{"compound": "Nb(110) on LiTaO3(10−10) (lithium niobate structure)", "method": "r²SCAN+rVV10", "interfacial separation [angstrom]": 1.43}
{"compound": "CmPS3", "space_group": "Pna21", "method": "r²SCAN+rVV10", "V/N [Å^3/atom]": 21.3}
{"compound": "In4BAs4Sb", "space_group": "R3m", "method": "PET-MAD-S 1.6 (machine-learned potential)", "second-order elastic constant C44 [GPa]": 25.01, "VRH Poisson's ratio": 0.290, "empirical-model Hv [GPa]": 4.345, "v_L (polycrystal) [km/s]": 4.161, "transverse acoustic velocity v_T in polycrystalline form [km/s]": 2.264, "Debye characteristic temperature from elastic data [K]": 252.6}
{"compound": "LiAg", "space_group": "I41/amd", "method": "DFT (r2SCAN)", "spectral extent of optical hyperbolicity [eV]": 0.00, "avg. Im ε_inter for λ from 800 to 2500 nm": 30}
{"compound": "Pm-3m SrHg(100) on Fm-3m NaCl(100)", "method": "r²SCAN+rVV10", "minimum interfacial distance [angstrom]": 3.06, "interfacial dipole energy [eV]": 1.41}
{"compound": "CdAl4As2P2S", "space_group": "Pm", "method": "r²SCAN+D4", "computed electronic band gap [eV]": 1.75}
{"compound": "BaNi(SO4)2", "space_group": "C2/m", "method": "r²SCAN+U", "b-axis hole effective mass [m₀]": 2.8, "m_h* (∥ a) [m₀]": 4.5}
{"compound": "γ-CuTi-type TiAg", "method": "BLYP", "ΔE_f [eV atom⁻¹]": -0.08, "measured": "formation enthalpy -3.199 kJ/mol (powder, direct synthesis calorimetry)"}
{"compound": "PtGaGe", "space_group": "F-43m", "method": "DFT (LDA)", "N(E) within ~0.2 eV of E_F [states/eV per atom]": 0.325, "average electron speed at the Fermi level [10⁵ m/s]": 9.293}
{"compound": "Sc2Mg2Ni3", "space_group": "R-3m", "method": "DFT (r2SCAN)", "spectral extent of optical hyperbolicity [eV]": 0.00, "avg. Im ε_inter for λ from 800 to 2500 nm": 36}
{"compound": "Y2RhSi2", "space_group": "P4/mbm", "method": "DFT (r2SCAN)", "imaginary dielectric function ε_2 (interband only) at 3 eV": 12, "imaginary dielectric function ε_2 (interband only) at 5 eV": 8.8}
{"compound": "Cu2HgSnTe3S", "space_group": "Cm", "system": "conduction electrons", "method": "r²SCAN + spin-orbit coupling", "remark": "The undoped crystal's own electrons and holes change the coefficient by 10 μV/K or more up to 10¹⁹ per cm³ at 300 K, up to 10¹⁹ at 600 K and up to 10²⁰ at 900 K, and the second set's often at heavier doping and lower temperature too. Those values, of which some even have their sign reversed, hang on the overlap, and on giving electrons and holes the same relaxation time. r2SCAN can close a real gap. HSE06 gives these bands a gap of 0.25 eV", "highest power factor normalised by the relaxation time at room temperature [×10¹⁰ W/(m K² s)]": 2.5, "highest power factor normalised by the relaxation time at 600 K [×10¹⁰ W/(m K² s)]": 9.1, "highest power factor normalised by the relaxation time at 900 K [×10¹⁰ W/(m K² s)]": 17}
{"compound": "Sc2Si", "space_group": "Pnma", "system": "(112) surface", "method": "r²SCAN+rVV10", "surface formation energy [J/m²]": 1.75}
{"compound": "RbSmMo2O8", "space_group": "Pbcn", "system": "Nb on Mo's site", "method": "r²SCAN with HSE06 band edges", "remark": "further charges may be stable; 4f levels left out", "trap level E_t − E_v (+/-) [eV]": 1.47, "trap depth E_c − E_t (+/-) [eV]": 3.64}
{"compound": "Mg3BeS4", "space_group": "I-42m", "method": "the study of doping limits (r²SCAN, against HSE06's band edges)", "n-type doping limit below the conduction band minimum [eV]": 0.24, "p-type Fermi-level pinning energy above the valence-band maximum [eV]": 0.51, "minimum of the electron and hole doping limits [eV]": 0.24}
{"compound": "Na5AsSe4Br2", "space_group": "Amm2", "method": "an independent-particle absorption spectrum (r²SCAN, shifted to HSE06's gap)", "computed optical absorption edge minus bandgap [eV]": 0.58, "double refraction for 589 nm light": 0.091, "optical constant n at 589 nm": 2.10}